- La7Li8Ge10 in Cmmm, #65: r²SCAN ⟨q_Bader⟩(Li) 0.84 e, ⟨q_Bader⟩(La) 1.41 e, ⟨q_Bader⟩(Ge) -1.66 e
- CaSrNI in R-3m, #166: SCAN+rVV10 electron effective mass m* 0.52 m0
- Sr2Au2Ga in C2/c: r²SCAN elastic stiffness constant C11 59.6 GPa, elastic stiffness constant C12 30.2 GPa, elastic stiffness constant C13 44.4 GPa, elastic stiffness constant C22 75.0 GPa, elastic stiffness constant C23 44.1 GPa, elastic stiffness constant C33 74.1 GPa
- ZrBa4N4 in P-1, #2: r2SCAN with spin–orbit coupling (remark: The undoped crystal's own electrons and holes change the coefficient by 10 μV/K or more up to 10¹⁸ per cm³ at 900 K, and the second set's often at heavier doping and lower temperature too. Those values hang on the gap, and on giving electrons and holes the same relaxation time. r2SCAN usually makes a gap too narrow) intrinsic conductivity per unit relaxation time (σ/τ) along the best-conducting principal axis at T = 600 K 2.6e-05 ×10¹⁸ per Ω m s, intrinsic conductivity per unit relaxation time (σ/τ) along the best-conducting principal axis at T = 900 K 0.0031 ×10¹⁸ per Ω m s, undoped σ/τ along the second-best conducting axis at 600 K 2.4e-05 ×10¹⁸ per Ω m s, undoped σ/τ along the second-best conducting axis at 900 K 0.0030 ×10¹⁸ per Ω m s, lowest principal conductivity over scattering time at 600 K without doping 1.3e-05 ×10¹⁸ per Ω m s, lowest principal conductivity over scattering time at 900 K without doping 0.0014 ×10¹⁸ per Ω m s
- Al3BaLiN4 in P-1, #2: PBEsol ΔSCF, scaled to measurement est. first 4f-to-5d transition energy of Ce(III) in absorption 2.46 eV
- WTaRbO6 in Ima2, #46: HSE06 computed VBM–CBM gap 4.71 eV [lab value: WTaRbO6 (Fd-3m): band gap = 3.8 eV (powder)]
- beta-Na2PO3F: r²SCAN hull distance 15 meV/atom, crystal binding energy relative to isolated atoms 4.68 eV atom⁻¹, theoretical density 2.72 g cm⁻³
- Cu2V2O7 in Fdd2: r²SCAN bulk elastic modulus 81 GPa [lab value: Cu2V2O7 (C2/c): bulk modulus = 53.9 GPa (single crystal, single-crystal X-ray diffraction in helium)]
- Mn10Ge3Si3 (10-12) surface in P-62m, #189: r²SCAN surface energy per unit area 1.42 J/m2
- ThK4S4 in C2/m, #12: HSE06 formation energy from the elements -1.59 eV atom⁻¹
- Al4SeS5 in P1, #1: r²SCAN cell volume per atom 22.6 Å³/atom
- CrNa3Cl6 in P-31c, #163: r2SCAN+U average on-site force constant of Na 34 N/m, average on-site force constant of Cr 217 N/m, average on-site force constant of Cl 70 N/m
- BaCuMnS3 in Cmcm: r²SCAN total magnetic moment per atom 0.67 μ_B/atom
- InGaTe2 in I222: r²SCAN distance from Ga to its farthest first-shell neighbor 3.657 Å
- α-silicon nitride, Sr substitutional on Si (SrSi), site 6c at 0.08 0.51 0: DD-RSH-CAM luminescence band width at 300 K for capture of an electron by the defect with charge -1 0.74 eV
- β-AlIn0.25Ga0.75O3/β-Al1.5Ga0.5O3 on β-AlIn0.25Ga0.75O3(010): a dielectric-dependent hybrid with spin–orbit coupling band offset CBM(β-Al1.5Ga0.5O3) − CBM(β-AlIn0.25Ga0.75O3) 0.875 eV, computed band gap of β-AlIn0.25Ga0.75O3 5.796 eV, computed band gap of β-Al1.5Ga0.5O3 6.736 eV
- GaAuMgLa in F-43m, #216: r²SCAN unscreened plasma energy of the conduction electrons 5.34 eV, lowest plasmon energy 12.59 eV, localized surface plasmon resonance quality factor −ε1/ε2 at 633 nm 0.79, solar absorptance of an opaque sample 35 %, visible light transmission (VLT) through a 10 nm film 31 %, mean ε2 over 800–2500 nm (interband only, no Drude term) 34
- Al2Fe7 in P-3m1, #164, +3.6% biaxial strain in the (0001) plane: MACE-MPA-0 (machine-learned potential) frequency of the lowest Γ-point optical mode (negative values denote imaginary frequencies) 108.8 1/cm
- Ga2CoBa in Cmcm, #63: r2SCAN with spin–orbit coupling MCA constant 0.19 MJ/m³, magnetic anisotropy energy (MAE) 0.11 meV per magnetic atom
- CaSc2O4 in Pnma, at 300 K: r²SCAN lattice heat conductivity 7.0 W/(m K), lattice contribution to thermal conductivity in the isotopically pure limit 7.1 W/(m K), lattice contribution to the thermal conductivity with 100 nm grains 5.4 W/(m K), thermal diffusivity of the lattice 2.5 mm²/s, CV per unit volume 2.77 MJ/(m³ K), heat-capacity-weighted phonon–phonon linewidth in per cent of frequency 1.8
- cubic mercuric fluoride (110) covered by cubic ZrMo2 (110): r2SCAN+rVV10 smallest cross-interface atomic separation 2.09 Å, interfacial dipole energy -1.81 eV
- Ca4Pd4Si3 in C2/c: r²SCAN Drude plasma energy ħΩ_p 2.62 eV, root-mean-square Fermi velocity 3.82 ×10⁵ m/s, λ × ρ0 29.8 ×10⁻¹⁶ Ω m², ħω_p,min 2.21 eV, maximum Drude plasma frequency 3.18 eV, ρλ product along the best axis 20.9 ×10⁻¹⁶ Ω m²
- Hf2PaSe6 in C2/m, #12: r2SCAN+rVV10 DOS(EF) (with SOC) 0.36 per eV per atom
- a-Sn0.44Si0.29Zn0.15In0.12Ox: r2SCAN+rVV10 (remark: a learned potential made the glass) harmonic specific heat at 500 K 0.533 J/(g K), harmonic specific heat at 600 K 0.555 J/(g K)
- SnCoS in P2_1/c, #14: r2SCAN shifted to the HSE06 gap refractive index along a* (λ = 589 nm) 4.34, real part of the refractive index for E ∥ b at 589 nm 4.24, refractive index along the c axis at 589 nm 4.44
- W2Rb3Cl9 in P6_3/mmc, #194, at 300 K: r2SCAN+U+rVV10 cubic-to-harmonic force ratio in percent at classical thermal displacements 21, four-phonon percentage of the total scattering rate of heat-carrying phonons 21, coherence contribution to lattice thermal conductivity in percent 32
- PdNi3Ti2HfAs4 in Pm, #6, at 300 K: r²SCAN 50% thermal conductivity accumulation frequency at 100 nm grain size 59 1/cm, 90% thermal conductivity accumulation frequency at 100 nm grain size 113 1/cm
- RbAuN12 in C2/c, #15: r2SCAN with spin–orbit coupling valence-band spin splitting 0.00 meV, valence-band spin-splitting coefficient α 0.00 eV Å, conduction band spin-splitting energy 0.00 meV, spin-splitting coefficient α for conduction electrons 0.00 eV Å
- GaLiNa2I4 in P2/m, #10: r2SCAN+rVV10 cell volume per atom 32.1 Å³/atom
- Sc2SbSe in R-3m, #166: r²SCAN ε1 at 633 nm 4.5, imaginary part of the relative permittivity at 633 nm 8.6
- palladium in Fm-3m, #225, at 600 K: r²SCAN (remark: metallic, and in good metals electrons carry most of the heat; by r2SCAN, their part is 77 W/(m K) at 300 K; the lattice part leaves out scattering by electrons, so may be too high) lattice heat conductivity 6.0 W/(m K), lattice contribution to thermal conductivity in the isotopically pure limit 6.1 W/(m K), lattice contribution to the thermal conductivity with 100 nm grains 5.3 W/(m K), thermal diffusivity of the lattice 2.2 mm²/s, CV per unit volume 2.74 MJ/(m³ K), heat-capacity-weighted phonon–phonon linewidth in per cent of frequency 3.2
- cubic gallium arsenide (100) covered by B3 beryllium telluride (100), lattice match 2: r2SCAN+rVV10 min. cross-interface atomic distance 2.25 Å